Simulation summary

## glassy SiO2–B2O3–TiO2 (66.7 mol% SiO2, 13 mol% B2O3, 20.3 mol% TiO2)
r2SCAN+rVV10 results
remark: a learned potential made the glass; this method failed its lab check; its conductivities tend to be low
kAF (T = 100 K): 0.418 W/m-K
kAF (T = 150 K): 0.558 W/m-K
kAF (T = 200 K): 0.655 W/m-K
kAF (T = 250 K): 0.726 W/m-K
kAF (T = 400 K): 0.856 W/m-K
kAF (T = 500 K): 0.904 W/m-K

## tetragonal Sr2NiSn8 (P4/mmm)
r2SCAN results
interband part of Im ε(ω) at a photon energy of 0.5 eV: 162
interband part of Im ε(ω) at a photon energy of 0.75 eV: 103
interband part of Im ε(ω) at a photon energy of 1 eV: 81
interband part of Im ε(ω) at a photon energy of 1.25 eV: 57
interband part of Im ε(ω) at a photon energy of 1.5 eV: 37
interband part of Im ε(ω) at a photon energy of 2 eV: 22

## monoclinic HgC4N2H4Cl2 (C2/m), p-type carriers
r2SCAN with spin–orbit coupling results
Seebeck coefficient at 600 K and a carrier concentration of 1e+18 cm⁻³: 741 uV/K
Seebeck coefficient at 600 K and a carrier concentration of 1e+19 cm⁻³: 543 uV/K
Seebeck coefficient at 600 K and a carrier concentration of 1e+20 cm⁻³: 348 uV/K
Seebeck coefficient at 600 K and a carrier concentration of 1e+21 cm⁻³: 171 uV/K

## rhombohedral InIrSe3 (R-3), electron carriers
r2SCAN with spin–orbit coupling results
remark: The undoped crystal's own electrons and holes change the coefficient by 10 μV/K or more up to 10¹⁹ per cm³ at 600 K and up to 10¹⁹ at 900 K, and the second set's often at heavier doping and lower temperature too. Those values hang on the gap, and on giving electrons and holes the same relaxation time. r2SCAN usually makes a gap too narrow. HSE06 gives these bands a gap of 0.73 eV
Seebeck coefficient at 300 K and a carrier concentration of 1e+18 cm⁻³: -245 uV/K
Seebeck coefficient at 300 K and a carrier concentration of 1e+19 cm⁻³: -92 uV/K
Seebeck coefficient at 300 K and a carrier concentration of 1e+20 cm⁻³: -34 uV/K

## tetragonal lithium tetraiodoaluminate (I-4)
PET-OMat-S (machine-learned potential) results
ΔEf: -1.02 eV atom⁻¹

## SrGaGeH (P3m1)
r2SCAN results
remark: without LO-TO splitting
maximum zone-center phonon frequency (no LO-TO splitting): 1199 cm⁻¹

## orthorhombic Bi3O4Br (Pnna)
r2SCAN results
centre of the most intense infrared absorption band: 527 cm⁻¹
IIR of the strongest band: 1211 km/mol
ΣI_IR: 6909 km/mol
largest ωLO among the polar modes: 630 cm⁻¹

## hexagonal Nb4GaSnC2 (P-6m2)
r2SCAN results
ΔEf: -0.54 eV atom⁻¹

## ThRh3 (Pm-3m)
r2SCAN results
unit-cell parameter a: 4.105 angstrom
expt.: a = 4.139 Å (diffraction)

## MnFeCoGe (F-43m)
PBEsol+DMFT at 600 K with a fixed double counting results
magnetic-ion contribution to the states at the poorer edge of the DMFT gap (0 if there is no gap or a wide band sets it): 0.00 %

## tetragonal barium molybdate, point defect Pm_Ba
r2SCAN with HSE06 band edges results
remark: further charges may be stable
unpaired electron count excluding 4f shells at charge +1: 0.00
unpaired electron count excluding 4f shells at charge 0: 1

## rock-salt lithium fluoride
vdW-DF2 results
ΔEf: -3.27 eV atom⁻¹
expt.: formation enthalpy -146 kcal/mol (rock salt)

## Cd2SnO4 (Pbam)
r2SCAN with spin–orbit coupling results
remark: The undoped crystal's own electrons and holes change the coefficient by 10 μV/K or more up to 10¹⁸ per cm³ at 900 K, and the second set's often at heavier doping and lower temperature too. Those values hang on the gap, and on giving electrons and holes the same relaxation time. r2SCAN usually makes a gap too narrow. HSE06 gives these bands a gap of 2.05 eV
intrinsic a-axis thermopower at 900 K: -459 uV/K
intrinsic Seebeck coefficient along the b axis at 900 K: -588 uV/K
Seebeck coefficient Sc of the undoped material at 900 K: -535 uV/K

## rhombohedral K2Na2HgAs2 (R-3m)
r2SCAN+rVV10 results
convex hull distance ΔE_hull: 28 meV atom⁻¹
E_coh: 2.06 eV atom⁻¹
volumetric mass density: 3.44 g cm⁻³
ΔEf with SOC: -0.505 eV atom⁻¹

## HgZn3Te4 (Pmn21), interstitial Te
HSE06 results
(2+/1+) double donor level above the valence band: 0.10 eV
(2+/1+) double donor level below the conduction band: 1.55 eV
(1+/0) donor level above the valence band: 0.37 eV
(1+/0) donor level below the conduction band: 1.27 eV

## tetragonal SrNi2Al9 (I41/amd)
r2SCAN results
ħω_p (intraband, unscreened): 3.34 eV
lowest principal unscreened plasma frequency: 2.82 eV
lowest plasmon frequency: 15.31 eV
LSPR quality factor −ε′/ε″ (λ = 633 nm): 0.35
fraction of incident sunlight absorbed by an opaque specimen: 31 %
fraction of daylight transmitted by a 10-nm-thick film: 16 %